r2SCAN meta-GGA predicts that Au4GaSn (C2/m) has a principal component of the electric field gradient at the gallium site of 6.31 ×10²¹ V/m², a Ga-site field-gradient asymmetry parameter of 0.40, an absolute value of the nuclear quadrupole coupling constant of gallium of 26.1 MHz, a highest NQR transition frequency for Ga of 13.4 MHz, a principal component of the electric field gradient at the tin site of 15.9 ×10²¹ V/m² and a Sn-site field-gradient asymmetry parameter of 0.70. r2SCAN meta-GGA predicts that CdAl4As4S (R3m) (at 300 kelvin) has a frequency at 50% cumulative lattice thermal conductivity of 76 cm^-1 and a frequency at 90% cumulative lattice thermal conductivity of 130 cm^-1. r2SCAN meta-GGA gives Zr3Rh2AuZn3 (P-62m) a theoretical band gap including spin-orbit coupling of 0.00 eV. r2SCAN meta-GGA gives YMgGe (Pnma) a volume per atom of 22.0 Å³/atom. r2SCAN meta-GGA predicts that La2Y2Co (C2/m) has a N(EF) of 1.16 per eV per atom. HSE06 hybrid DFT gives a (111)-oriented fluorite-type RaF2 surface (film 11.0 angstroms in thickness) a surface energy of 0.27 J m-2. HSE06 hybrid DFT predicts that KBiSe2 (R3m) (P = 3 GPa) has a theoretical Eg^dir of 2.047 eV. When KBiSe2 (alloy, Fm-3m) at ambient pressure is measured, the band gap is 0.84 eV (diffuse reflectance). r2SCAN+rVV10 predicts that EuZn2Sn2 (P4/nmm) (remark: the magnetic order is undecided) has a magnetization M of 0.00 μB/atom.